| compound | space group | system | method | remark | result | expt. |
|---|---|---|---|---|---|---|
| trigonal TiSe2(0001) on top of tetragonal TaRu(101) | - | - | r2SCAN+rVV10 | - | work of separation W_sep 1.89 J/m^2; minimum atom–atom distance between film and substrate 2.50 Å; Φ(TiSe2) − Φ(TaRu) 0.831 eV | - |
| TlBeB3O6 | #33 | - | DFT (r2SCAN) | - | volume 12.1 Å3/atom | - |
| Ti4W2Ga3C3 | #15 | - | DFT (r2SCAN) | - | N(E_F) with SOC 0.31 per eV per atom | - |
| K2CaMgH6 | Fm-3m | - | DFT (r2SCAN) | - | 3p-projected electron count per K site in the occupied bands 6.0; K 3p-band center vs. VBM (occupied states) -12.70 eV; 1s-projected electron count per H site in the occupied bands 1.6; H 1s-band center vs. VBM (occupied states) -1.04 eV | - |
| CuSeO3 | C2/m | - | r2SCAN+rVV10 | - | volume 13.8 Å3/atom | CuSeO3 (P-1): volume = 13.20 Å³/atom (diffraction) |
| Zn2As2O7 | #15 | - | hybrid DFT (HSE06) | - | calculated smallest valence-to-conduction band separation at the same k-point 4.17 eV; bandgap calculated with spin–orbit coupling (SOC) 4.17 eV | - |
| Cd0.875Ag0.125S | #186 | disordered solid solution | r2SCAN+rVV10 | - | volume 24.7 Å3/atom | - |
| Cu5Au5Sn2 | P2 | 1 + 1 superlattice | OFR2 | doubtful: it includes the strain energy of another functional's geometry | ΔH_f -0.01 eV/atom | - |
| MnAl2I2Br6 | #12 | - | r2SCAN+U+rVV10 | - | calculated band-gap energy 3.72 eV | - |
| Sr4SbAsO | #107 | - | r2SCAN+SOC | - | undoped Seebeck coefficient α at 900 K (scattering rate ∝ DOS) -673 μV K⁻¹ | - |
| La2Pt4GaAl | #164 | - | DFT (r2SCAN) | - | shortest Pt–Al distance 2.61 Å; shortest Pt–Ga distance 2.61 Å; shortest La–Pt distance 3.12 Å | - |
| (010) Ca2CrNbO6 surface | #14 | 11.0 Å thick film | DFT (r2SCAN) | not the ground state | largest local spin magnetic moment μ_spin 2.493 Bohr magnetons | - |
| epsilon-VO(PO4) | #9 | (010) face, a half-occupied layer of O termination above V, from the bulk band edges | hybrid DFT (HSE06) | - | CBM depth below vacuum 6.36 eV | - |
| LiSr3SbO6 | #167 | - | hybrid DFT (HSE06) | - | high-frequency dielectric constant 3.30; refractive index 1.82; birefringence 0.021; reflectance R (hν < E_g) 0.084; electronic contribution to the polarizability 16.0 Å³ per formula unit | - |
| CePd6O8 | #225 | - | DFT (r2SCAN) | - | ΔH_f -1.21 eV/atom | - |
| glassy Se0.6As0.25Te0.15 | - | - | r2SCAN+rVV10 | a learned potential made the glass; this method failed its lab check; its conductivities tend to be low | diffuson thermal conductivity (Allen-Feldman) at 300 K 0.144 W/(m K); thermal diffusivity D at T = 300 K 0.110 mm²/s | - |
| VWSe3Te | #156 | - | r2SCAN+D3(BJ) | - | ρ 7.667 g/cm3; nearest-neighbor distance averaged over all atoms 2.540 Å; a 3.368 Å; cell parameter along the c axis 13.21 Å; V-site bond length averaged over the 6 nearest neighbours 2.572 Å | - |
| CdInSbS | #160 | - | GW (G0W0@HSE06) | - | calculated band-gap energy 0.50 eV | - |
| R-3m NaInS2(10-14) on Cmc21 SrBi2Ta2O9(100) | - | - | r2SCAN+rVV10 | - | minimum atom–atom distance between film and substrate 2.19 Å; interface dipole -1.35 eV | - |
| CuNiPuO6 | #102 | - | r2SCAN+U | - | ΔH_f -1.53 eV/atom | - |
| (11-1) Cd2AsCl2 surface | #14 | - | band alignment (HSE06, as a correction to r2SCAN+rVV10) | about 0.6 eV more on a face of like energy | energy difference E_C − E(H⁺/H₂) at pH 7 (HSE06, vacuum scale) 0.13 eV | - |
| Ir2AuGa2 | #127 | - | DFT (r2SCAN) | - | Ir 5d partial density of states at the Fermi level per eV per Ir atom 0.50; Au 5d partial density of states at the Fermi level per eV per Au atom 0.14; Ga 4s partial density of states at the Fermi level per eV per Ga atom 0.039; Ga 4p partial density of states at the Fermi level per eV per Ga atom 0.30 | - |
| TiPd2Zn3 | #99 | - | DFT-PBEsol | - | lowest optical phonon frequency at Γ (imaginary shown as negative) 91.93 cm⁻¹ | - |
| C11H11CaNO7 | #2 | - | r2SCAN+rVV10 | - | energy above hull (E_hull) 165 meV atom⁻¹; cohesive energy E_c 5.13 eV/atom; ρ 1.71 g/cm3 | - |